DFT results

AuCu₄ in I4/m, no. 87 / DFT (r2SCAN) / volume: 12.7 A^3/atom
W3Mo4 in Fmm2 / EAM (force field) / volume: 15.8 A^3/atom
TlNbSe₃ in P2₁/c, no. 14 / r2SCAN+rVV10 / volume: 25.6 A^3/atom
Li₃Pa₃Se₈ in R3̄m, no. 166 / r2SCAN+rVV10 / volume: 27.3 A^3/atom
C₂F₄ in P2₁/c, no. 14, at 6 gigapascals / PET-MAD-S 1.6+D3(BJ) (machine-learned potential) / volume: 9.6 A^3/atom
Nb₂CoGa₃ in P6₃/mmc, no. 194 / DFT (r2SCAN) / volume: 14.6 A^3/atom
Mg₃AsN in R3̄c, no. 167 / DFT (r2SCAN) / volume: 14.9 A^3/atom
La₅Zn in P4/mmm, no. 123 / DFT (r2SCAN) / volume: 34.5 A^3/atom
Ba₃Ca in Cmmm, no. 65 / DFT-PBEsol / volume: 53.3 A^3/atom
MgYZn₂ in Fm3̄m, no. 225 / PET-MAD-S 1.6 (machine-learned potential) / volume: 19.7 A^3/atom
Ti5CoPd4 in Pmm2 / DFT (r2SCAN) / volume: 15.1 A^3/atom
Bi₄Po₃Se₃ in Cm, no. 8 / r2SCAN+rVV10 / volume: 32.9 A^3/atom
Zr₃Cd₃Cu₂ in P6̄2m, no. 189 / PET-OMAD-S (machine-learned potential) (remark: doubtful: it relaxed to a cell whose proportions differ from the given one's by over 8%) / volume: 18.6 A^3/atom
ThAs₂ in Pnma, no. 62 / DFT (r2SCAN) / volume: 24.3 A^3/atom [experiment: ThAs2 (P4/nmm): volume 23.86 Å³/atom (diffraction)]
Sr3CaFe4O12 in Amm2 / r2SCAN+U / volume: 11.3 A^3/atom
rock salt CdS, (110) plane strained biaxially by +0.5% / hybrid DFT (HSE06) / volume: 20.4 A^3/atom [experiment: unstrained CdS (F-43m): volume 24.81 Å³/atom (diffraction)]